Calculated properties

[r²SCAN+SOC] TaTiMo10 (C2/m): volume per atom = 15.8 A^3/atom
[r2SCAN] W3Al (Pm-3n): volume per atom = 15.4 A^3/atom
[r2SCAN] Zr2Cu2Ag (P4/mbm): volume per atom = 17.3 A^3/atom
[r2SCAN] Sc8Sn2Te (C2/m): volume per atom = 23.7 A^3/atom
[MACE-MPA-0 (machine-learned potential)] SiGe (R3), at a pressure of 5 GPa: volume per atom = 18.7 A^3/atom
[r2SCAN] BaCa14Mg (Amm2): volume per atom = 43.0 A^3/atom
[r²SCAN+D3(BJ)-ATM] Y2AgHgGa4Al2 (C222): volume per atom = 19.1 A^3/atom
[r2SCAN] Ca4MgO5 (C2/m): volume per atom = 12.9 A^3/atom
[HSE06] HgTlGaSnBr4 (Cm): volume per atom = 34.5 A^3/atom
[r²SCAN+rVV10] KNaB2Cl8 (R-3): volume per atom = 22.8 A^3/atom
[vdW-DF3-opt2] Au2HgSiTe4 (I-42m): volume per atom = 31.5 A^3/atom
[r²SCAN+rVV10] inverse perovskite La3InN: volume per atom = 26.8 A^3/atom [measured: volume 26.96 Å³/atom (diffraction)]